Compound	Symmetry	System	Theory	Calculated E_g [eV]	experiment
ilmenite CdTiO3	No. 148	-	r2SCAN	3.51	CdTiO3 (R-3): band gap = 4.03 eV (film, 174.85 nm, UV-Vis transmission)
Na2Ba3Te2F4	No. 139	-	HSE06	3.60	-
CuAlS2	R3m	-	HSE06+D3	0.97	CuAlS2 (chalcopyrite, I-42d): band gap = 3.49 eV
K4Li3As7Te7O42	P312	-	r2SCAN+rVV10	3.60	-
ZnO	No. 36	-	PBE	0.72	ZnO (hexagonal): band gap = 3.2 eV (300 K, direct)
BaMgO2	No. 122	-	HSEsol	5.03	-
La3NiO6	No. 10	-	r2SCAN+U	1.48	-
rock-salt MgSe	Fm-3m	-	HSE06	2.65	MgSe (zinc blende, F-43m): band gap = 4.05 eV (300 K)
fluorite-type HgF2	-	-	r2SCAN+rVV10	1.42	-
BaMgSn	P4/nmm	-	HSE06	0.00	-
Pb2AsI	Amm2	at 3 GPa	HSE06@PBE	0.42	-
Pb2HfSnO6	P4mm	P4mm order with 33% unlike pairs	HSE06@PBE	3.59	-
antifluorite Na2Se	No. 225	under biaxial strain of -0.5% in the (111) plane	PBE0@PBE	3.66	-
B2AsSb	P-4m2	-	PBEsol+D3(BJ)	0.72	-
Nowotny–Juza LiMgAs	-	-	an optimally tuned hybrid with spin-orbit coupling	2.21	-
ordered Mg0.5Zn0.5GeO3	No. 8	-	HSE06	3.56	-